AgCuZnSiTe4 (I-4) by r²SCAN → formation energy -0.21 eV/atom
Mg2ZnAl6 (C2/m) by PET-MAD-S 1.6 (machine-learned potential) → formation energy 0.05 eV/atom
K2Np2HfSe6 (C2/m) by r²SCAN+rVV10 → formation energy -1.72 eV/atom
Mg2Sc2Pt3 (R-3m) by HSE06 (remark: doubtful: it includes the strain energy of another functional's geometry) → formation energy -1.13 eV/atom
tetragonal ScZr₁₂Al₃ intermetallic (P4/mmm, #123) by r²SCAN → formation energy -0.21 eV/atom
trigonal silver scandium hafnium sulfide (Ag₂Sc₂HfS₆) (P3̄1m, #162) by r²SCAN → formation energy -1.53 eV/atom
CaMg2F6 (P42/mnm) by r²SCAN → formation energy -3.92 eV/atom
tetragonal Ta₂VFe₄Al intermetallic (P4/mmm, #123) by r²SCAN → formation energy -0.12 eV/atom
tetragonal Y₂PdZn intermetallic (P4/mmm, #123) by r²SCAN-L → formation energy -0.61 eV/atom
VCoGe (P4/nmm) by r²SCAN → formation energy -0.01 eV/atom
tetragonal iron nickel antimonide (Fe₂Ni₉Sb) (P4/mmm, #123) by r²SCAN → formation energy -0.10 eV/atom
tetragonal RbNa₂BN₂ (I4/mmm, #139) by HSE06 → formation energy -0.53 eV/atom
B₂S₃-I by PET-OMATPES (a learned potential that was trained on r²SCAN), at its own relaxed structure and not DFT's → formation energy -0.50 eV/atom [observed: formation enthalpy -60.3 kcal/mol (298.15 K, crystalline)]
Mg2Sn3 (R-3m) by PBEsol → formation energy -0.10 eV/atom
Ti4Nb2In (C2/m) by r²SCAN → formation energy -0.07 eV/atom
tetragonal Mo₅Cr₄ intermetallic (I4/mmm, #139) by LDA → formation energy 0.11 eV/atom
triclinic BaAgI₅Br (P1, #1) by HSE06 → formation energy -0.89 eV/atom
Zr2Ru3PdSi3 (Amm2) by r²SCAN+SOC (remark: doubtful: it includes the strain energy of another functional's geometry) → formation energy -0.80 eV/atom
orthorhombic europium chromium oxide (Eu₂CrO₃) (Immm, #71) by r²SCAN+U → formation energy -2.78 eV/atom
rhombohedral SrB₂PbO₆ (R3̄, #148) by PBEsol → formation energy -2.22 eV/atom
hexagonal NpSeF (P6̄m2, #187) by r²SCAN → formation energy -2.97 eV/atom
tetragonal NbMo₅Pt₂ intermetallic (P4̄m2, #115) by PBEsol → formation energy -0.18 eV/atom
tetragonal calcium zinc nitride (Ca₂ZnN₂) (I4/mmm, #139) by r²SCAN → formation energy -0.89 eV/atom [observed: formation enthalpy -378.9 kJ/mol (powder, high-temperature oxide melt drop solution calorimetry)]
monoclinic K₁₀Cd₅OTe₉ (C2/m, #12) by r²SCAN+rVV10 → formation energy -1.03 eV/atom
LaPt2Ga5 (Immm) by r²SCAN → formation energy -0.77 eV/atom
tetragonal IrAuZn₂ intermetallic (P4/mmm, #123) by r²SCAN → formation energy -0.24 eV/atom
LaNi2P2 (P4/nmm) by r²SCAN → formation energy -1.06 eV/atom
Ti2Cu3Ag3 (P21/m), 2 + 2 superlattice by PBEsol → formation energy 0.01 eV/atom
hexagonal Nb₄MoC₂N₃ (P6̄m2, #187) by MACE-MPA-0 (machine-learned potential) → formation energy -0.68 eV/atom
TiMoGaC (P63mc) by r²SCAN → formation energy -0.57 eV/atom
monoclinic La₃Pt₂Al₄ intermetallic (C2/m, #12) by r²SCAN → formation energy -0.87 eV/atom
LiTiNO (Pmmn) by HSE06 → formation energy -2.18 eV/atom